{"formula": "C2 Ta2 Ti1", "sg": "C2/c", "case": "(111̄) slab", "xc": "DFT-r2SCAN", "γ_surf [J/m²]": 2.43}
{"formula": "TlClO₃ (thallium chlorate)", "sg": "R3m", "xc": "DFT-r2SCAN", "ΔE_hull [meV per atom]": 174, "E_coh [eV atom⁻¹]": 2.72, "theoretical density [g/cc]": 5.59, "ΔHf (incl. SOC) [eV atom⁻¹]": -0.300, "experimental value": "density = 5.5 g/cm³ (trigonal); TlClO3 (phase not stated): formation enthalpy = -134 kJ/mol (298 K)"}
{"formula": "wolframite-type magnesium molybdate", "case": "interstitial Co", "xc": "r2SCAN, against HSE06's band edges", "donor ionisation energy (EC − ED) [eV]": 0.38}
{"formula": "Nb1 W3", "sg": "P4/mmm", "xc": "DFT-r2SCAN", "σ_abs/V for a small spherical nanoparticle in water at λ = 400–700 nm [μm²/μm³]": 12, "σ_abs/V for a small spherical nanoparticle in water at λ = 700–1350 nm [μm²/μm³]": 4.2}
{"formula": "Co3Ir", "sg": "Pmm2", "xc": "DFT-r2SCAN", "formation energy [eV atom⁻¹]": 0.03}
{"formula": "La3 Sn2 Zn2", "sg": "Immm", "case": "neutral interstitial O, 35-atom supercell, referenced to the pure elements", "xc": "SevenNet-0 (machine-learned potential)", "ΔEf [eV]": -5.07}
{"formula": "Mo1 O4 Y1", "sg": "C2/c", "xc": "r2SCAN+U", "density of states effective mass for electrons [mₑ]": 1.3, "conduction band effective density of states Nc at room temperature [cm^-3]": 3.9e+19, "energy separation to the next conduction band of the same spin [eV]": 0.83, "effective mass (holes) [mₑ]": 12, "density-of-states mass md* for holes [mₑ]": 12, "effective DOS Nv (T = 300 K) [cm^-3]": 1.1e+21}
{"formula": "Au1 In1 Se3 Sn1", "sg": "Cmcm", "xc": "HSE06+SOC", "electrical conductivity per relaxation time σ/τ of the undoped material at room temperature [×10¹⁸ per Ω m s]": 1.4e-05, "electrical conductivity per relaxation time σ/τ of the undoped material at 600 K [×10¹⁸ per Ω m s]": 0.016, "electrical conductivity per relaxation time σ/τ of the undoped material at 900 K [×10¹⁸ per Ω m s]": 0.22}
{"formula": "B1 Sn3 Zr5", "sg": "P6₃/mcm", "case": "(0001) slab, Zr₂B-terminated, with Zr₃Sn₃ beneath", "xc": "DFT-r2SCAN", "work function [eV]": 2.81}
{"formula": "ZrNi₂Ga–4H-SiC(0001̄) interface", "xc": "r2SCAN with HSE06 band edges", "remark": "this method failed its lab check", "barrier height ΦBn [eV]": 1.16, "barrier height ΦBp [eV]": 1.97}
{"formula": "amorphous Zr-B-Ta alloy (26 at.% B and 14 at.% Ta, balance Zr)", "xc": "DFT-r2SCAN", "remark": "a learned potential made the glass", "harmonic heat capacity at 100 K [J g⁻¹ K⁻¹]": 0.166, "harmonic heat capacity at 150 K [J g⁻¹ K⁻¹]": 0.209, "harmonic heat capacity at 200 K [J g⁻¹ K⁻¹]": 0.235, "harmonic heat capacity at 250 K [J g⁻¹ K⁻¹]": 0.252, "harmonic heat capacity at room temperature [J g⁻¹ K⁻¹]": 0.263, "harmonic heat capacity at 400 K [J g⁻¹ K⁻¹]": 0.277}
{"formula": "GaPt/a-Al₂O₃ interface", "xc": "r2SCAN with HSE06 band edges", "remark": "a learned potential made the glass; doubtful", "barrier height ΦBp [eV]": 4.04}
{"formula": "Au1 Rh1 Ta1", "sg": "I4mm", "xc": "MVS", "density of electronic states g(E) within roughly 0.2 eV on either side of the Fermi level [states/eV per atom]": 0.539, "average Fermi velocity [10⁵ m/s]": 3.791}
{"formula": "Fe2 Mg1 O6 S2 Sr4", "sg": "P4̄m2", "xc": "DFT-r2SCAN", "total magnetic moment per atom [μ_B/atom]": 0.00}
{"formula": "In1 Lu1 Nb2 O8", "sg": "Cm", "xc": "DFT-HSE06", "calculated minimum direct band gap [eV]": 5.534}
{"formula": "Nb3 O24 P6 Rh1", "sg": "R3", "xc": "DFT-r2SCAN", "O 2p PDOS per atom integrated over occupied states": 5.0, "band center ε_2p − E_VBM of occupied O states [eV]": -4.42}
{"formula": "Cu2 Ge1 Mn1 S4", "sg": "Pmn2₁", "xc": "DFT-r2SCAN", "critical temperature for antiferromagnetic order [K]": 9.6, "mean-field estimate of the ordering temperature [K]": 24, "paramagnetic Curie–Weiss temperature [K]": -31, "energy span of the magnon dispersion [meV]": 2.9, "fastest spin-wave speed [km s⁻¹]": 2.1, "experimental value": "Néel temperature = 8.3 K (for Mn, of the Mn moments)"}
{"formula": "N4 Pu1 Zr2", "sg": "Cmcm", "xc": "DFT-r2SCAN", "formation energy [eV atom⁻¹]": -1.69}
{"formula": "Au1 Te2 Y1", "sg": "Amm2", "xc": "r2SCAN+rVV10", "shear modulus G [GPa]": 31.8, "E-modulus [GPa]": 81.7, "Poisson's ratio ν": 0.28, "theoretical density [g/cc]": 8.33, "bulk modulus [GPa]": 57.2, "AU": 1.1}
{"formula": "Fe5 Si3", "sg": "I4/mcm", "xc": "DFT-r2SCAN", "Fe 3d contribution to N(EF) in states per eV per Fe atom": 0.51, "Si 3p contribution to N(EF) in states per eV per Si atom": 0.078}
{"formula": "Cu1 Fe1 O8 P2 Rb1", "sg": "P2₁/c", "xc": "r2SCAN+U", "stiffness matrix element C46 [GPa]": -0.5}
{"formula": "ordered Ge₀.₈₇₅Si₀.₁₂₅", "sg": "P4̄3m", "xc": "DFT-r2SCAN", "theoretical density [g/cc]": 4.96, "signed distance to the hull of all other phases (positive above) [meV per atom]": 4, "E_coh [eV atom⁻¹]": 3.97}
{"formula": "omega-phase zirconium", "case": "neutral single vacancy, Wyckoff position 2d (1/3, 2/3, 0.5), Zr-rich conditions", "xc": "DFT-r2SCAN", "ΔEf [eV]": 1.87, "experimental value": "Zr (β (bcc), Im-3m): vacancy formation energy = 1.75 eV"}
{"formula": "cubic scandium oxide", "sg": "Ia3̄", "case": "F-on-O substitution neighboring a Mg-on-Sc substitution", "xc": "DFT-HSE06", "remark": "shallow levels aren't counted", "highest stable charge state q_max [e]": 1}